Simulation summary

Zn on a GaAs(110) substrate by r2SCAN with HSE06 band edges (remark: this method failed a lab check: a barrier's change between two contacts on one III–V crystal; this method failed a lab check: a barrier's change between two nitrides or other such compounds on Si or Ge) -> electron barrier 0.62 eV, hole barrier 0.60 eV; vs experiment: Zn on GaAs: Schottky barrier for electrons 0.81 eV (film, 1e+16 carriers per cm³, MOCVD-grown GaAs, metal deposited in UHV, I-V), Schottky barrier for holes 0.63 eV (p-type, before Zn penetrates native oxide layer)
Ti0.5Zn0.5NiSb (space group F-43m, cubic), random substitutional alloy by r2SCAN -> volume 17.1 Å³ per atom
Eu3VO5(OH)3 (space group P21/m, monoclinic) by r2SCAN -> site moments (V) 0.04 μB
ZnNiFeF6 (space group P42nm, tetragonal) by r2SCAN+U -> energy above hull 4 meV/atom, density 4.66 g/cm³
Si(CN2)2 (space group Pn-3m), Si 2p core level, reference: silicon, in space group 227 by r2SCAN -> binding energy from the valence band top 101.53 eV, binding energy shift 2.74 eV, initial state part of the shift 0.30 eV, screening part of the shift 2.44 eV
LuRuB4 (space group Pbam, orthorhombic) by r2SCAN -> electrons per atom (filled shells, B 2p) 2.5, band centre from the Fermi level (filled shells, B 2p) -5.06 eV
CsLiTeO4 (space group F-43m, cubic) by PBEsol (remark: without LO-TO splitting) -> highest zone-center phonon 838 cm⁻¹
Ca3Pd2Sb3 (space group Cmcm, orthorhombic) by r2SCAN -> reflectance (450 nm) 43 %, reflectance (550 nm) 44 %, reflectance (633 nm) 42 %, reflectance (650 nm) 43 %
Cu3(SeO3)2F2 (space group C2/m, monoclinic) by r2SCAN+U+rVV10 -> magnetic moment 0.00 μB per atom
TaRhPtZn (space group I-4m2, tetragonal) by r2SCAN (remark: without LO-TO splitting) -> highest zone-center phonon 202 cm⁻¹
CeIr3B (space group Pm-3m, cubic) by LDA -> volume 14.7 Å³ per atom
RhPt3B2 (space group C2/m, monoclinic) by r2SCAN -> resistivity times mean free path along worst axis 13.6 ×10⁻¹⁶ Ω m²
Ca2WO5 (space group C2) by HSE06 -> computed band gap 5.05 eV
SrLaCuSe2S (space group Cmcm, orthorhombic) by r2SCAN+rVV10 -> bulk over shear modulus 1.97, longitudinal sound speed 4.12 km/s, transverse sound speed 2.26 km/s, mean sound speed 2.52 km/s, Debye temperature 258 K, minimum lattice thermal conductivity 0.57 W/(m K)
Ba3Y2MoO9 (space group P-3m1, trigonal) by r2SCAN -> distance to the next valence band 0.02 eV
MoP (space group Pnma, orthorhombic) by PET-OMAD-S (machine-learned potential) -> bulk modulus 202 GPa; vs experiment: MoP (WC-type hexagonal, P-6m2): bulk modulus 213 GPa (powder, 300 K, high-pressure synchrotron XRD)